DFT results

formula & symmetry & system & method & remark & result & expt. \\
\hline
SrReO3 & C2/m & - & MACE-MPA-0 (machine-learned potential) & without LO-TO splitting & highest phonon wavenumber at q = 0 (without LO–TO splitting) 695 cm^-1 & - \\
Cd4SeS3 & Pmn21 & (010) surface & r2SCAN+rVV10 & - & surface energy 0.50 J m-2 & - \\
orthorhombic RhPd6Zn5 intermetallic & Cmmm, No. 65 & - & r2SCAN & - & Rh-4d N(E_F) per eV per Rh atom 1.94; Pd-4d N(E_F) per eV per Pd atom 0.26; Zn-3d N(E_F) per eV per Zn atom 0.008 & - \\
trigonal potassium lead chromium fluoride KPbCrF6 & P-31c, No. 163 & - & r2SCAN+U & - & VB effective density of states at 300 K 2.1e+20 per cm³; energy separation to the next valence band of the same spin 0.01 eV; energy separation between the spin-up and spin-down valence-band maxima 1.17 eV & - \\
hexagonal rubidium hexafluorotitanate (Rb2TiF6) & P63mc, No. 186 & - & r2SCAN & - & largest linear electro-optic coefficient 0.75 pm/V; max. electro-optic FOM (n³r) 2.48 pm/V; maximum electro-optic figure of merit n³r/ε (ε along the field) 0.39 pm/V & - \\
monoclinic yttrium platinum germanide Y3PtGe3 & C2/m, No. 12 & - & r2SCAN & - & mean Bader atomic volume of yttrium 16.3 Å3; mean Bader atomic volume of platinum 25.4 Å3; mean Bader atomic volume of germanium 25.2 Å3 & - \\
monoclinic ZrO2 & P21/c & Al on Zr's site next to a vacancy of O & HSE06 & - & (+2/+1) CTL above the VBM 0.69 eV; (+2/+1) CTL below the CBM 4.52 eV; (+1/0) CTL above the VBM 4.22 eV; (+1/0) CTL below the CBM 0.99 eV; (0/−1) CTL above the VBM 4.56 eV; (0/−1) CTL below the CBM 0.65 eV & - \\
cubic manganese cobalt boride Mn3Co20B6 & Fm-3m, No. 225 & - & r2SCAN & - & maximum atomic magnetic moment μ_max 3.47 μ_B; net magnetization 1.54 T; abs(P(E_F)) 36 %; energy change from FM to the most stable non-FM ordering 26 meV per magnetic atom & Mn3Co20B6 (alloy, Fm-3m): saturation moment per atom = 0.6931 μB (6 K, SQUID magnetometry) \\
monoclinic calcium gold silicide Ca2AuSi2 & C2/m, No. 12 & - & r2SCAN & - & compression modulus 44 GPa & - \\
orthorhombic Ti3NbPd8 intermetallic & Immm, No. 71 & - & PBEsol & doubtful: the cell and its end members may not have kept one structure & enthalpy of mixing ΔH_mix from the I4/mmm end members NbPd2 and TiPd2 -7.255 meV per atom & - \\
rhombohedral thallium silver aluminum fluoride TlAg2AlF6 & R-3, No. 148 & - & r2SCAN & - & energy above the convex hull 27 meV per atom; cohesive energy per atom 4.08 eV/atom; density 6.33 g/cc; DFT+SOC formation energy -2.387 eV/atom & - \\
Pu2O2(CN2) & P-3m1 & - & r2SCAN & - & largest sphere-integrated spin magnetisation 4.33 μ_B & - \\